Computed values

- MgHf4N5 [Immm, orthorhombic]: MS-PBEl calculated energy band gap 0.00 eV
- KBiZn4O7 [P6_3mc, hexagonal]: DFT (r2SCAN) calculated energy band gap 0.45 eV
- InGeCrF6 [P3, trigonal]: TPSSh calculated energy band gap 2.97 eV
- C10H18MgN12O6 [P-1, triclinic]: hybrid DFT (HSE06) calculated energy band gap 4.11 eV
- K2Cu2ThS4 [C2/m, monoclinic]: DD-r2SCANH with spin-orbit coupling calculated energy band gap 2.44 eV; vs experimental value: optical gap 2.17 eV (at an unstated temperature, by optical spectroscopy)
- C6H10N2O4 [Ibam], at 4 GPa: DD-r2SCANH calculated energy band gap 3.32 eV
- Ta3VGa2C2 [P3m1, trigonal]: DFT (r2SCAN) calculated energy band gap 0.00 eV
- ZrSnSe2Te2 [P-3m1, trigonal], in the ZrPtSe2Te2 lattice: hybrid DFT (HSE06) calculated energy band gap 0.00 eV
- RbLa2Ag3Te8 [Cm, monoclinic]: hybrid DFT (HSE06) calculated energy band gap 0.00 eV
- Ta2Ga5Al [P2_1, monoclinic]: DFT (r2SCAN) calculated energy band gap 0.00 eV
- Mo4Se5Te3 [P3m1]: optB88-vdW calculated energy band gap 0.28 eV
- Y3Au3Sb4 [I-43d]: hybrid DFT (HSE06) calculated energy band gap 0.97 eV